Simulation summary

Crystal, Space group, Method, Remark, E_form [eV per atom], expt.
lithium pertechnetate, #227, r2SCAN, -, -1.74, -
mercury(II) bromide iodide, #59, rev-vdW-DF2, -, -0.32, -
ordered Hf0.75Zr0.25N, #221, r2SCAN, -, -1.89, -
YNi2Zn2, I4/mmm, LDA, -, -0.32, -
ScTi2NbB4, Pmm2, r2SCAN, -, -0.77, -
Cs2HgCl4, I4/mmm, r2SCAN, -, -1.68, -
GaY4Ge3, #25, r2SCAN, -, -0.94, -
Sr2Pt, Pa-3, PBE, -, -0.64, -
Pa3O5Cl5, #38, r²SCAN+rVV10, -, -3.02, -
CoFe3ScLu, #166, r2SCAN, -, -0.20, -
titanium difluoride, #136, r²SCAN+U, -, -3.29, -
PdAuSnSb, P3m1, PET-MAD-S 1.6 (machine-learned potential), -, -0.27, -
cesium hexachlorogermanate, #225, PBEsol, -, -1.49, "formation enthalpy = -1451 kJ/mol (single crystal, 298 K)"
S4Cl8O4, #5, PBE+D3, -, -0.48, -
HfCdTlF7, #63, r2SCAN, -, -3.21, -
magnesium germanium phosphide, #156, r2SCAN, doubtful, -0.24, -
FeB-type PtY, -, r2SCAN, doubtful: it includes the strain energy of another functional's geometry, -1.37, "formation enthalpy = -208 kJ/mol, or -1.078 eV/atom (powder, direct synthesis calorimetry at 1473 K)"
TaNbCN, R3m, r2SCAN, -, -0.92, -
Ce3InH, Pm-3m, PBE, -, -0.29, -
ZnBaSe2, #122, HSEsol, -, -1.49, -
MgCs2GeSe4, #5, PBE, -, -1.01, -
ZrIn2ZnS5, #156, r²SCAN+rVV10, -, -1.06, -
AlGaSiO5, #7, r2SCAN, -, -2.81, -
CoCuSe2Br4, #43, r²SCAN+rVV10, -, -0.32, -
Sn2CdCaO6, #44, HSE06, -, -1.84, -
ordered Sr0.75Ca0.25Te, #221, PBEsol, -, -1.70, -
wolframite-type nickel molybdate, #13, r²SCAN+U, -, -1.74, NiMoO4 (C2/m): formation enthalpy = -251.3 kcal/mol (298 K)
Ag17La2, #166, optB88-vdW, doubtful: it includes the strain energy of another functional's geometry, -0.11, -
In3AlPAs2Sb, #6, PBE, -, -0.24, -
Fe3CoLi2O6, #1, r²SCAN+U, -, -1.73, -
full-Heusler Co2MnAs, -, r2SCAN, -, -0.19, -
ZnCa2N2, #139, r2SCAN, -, -0.87, "formation enthalpy = -379 kJ/mol (298 K, calorimetry)"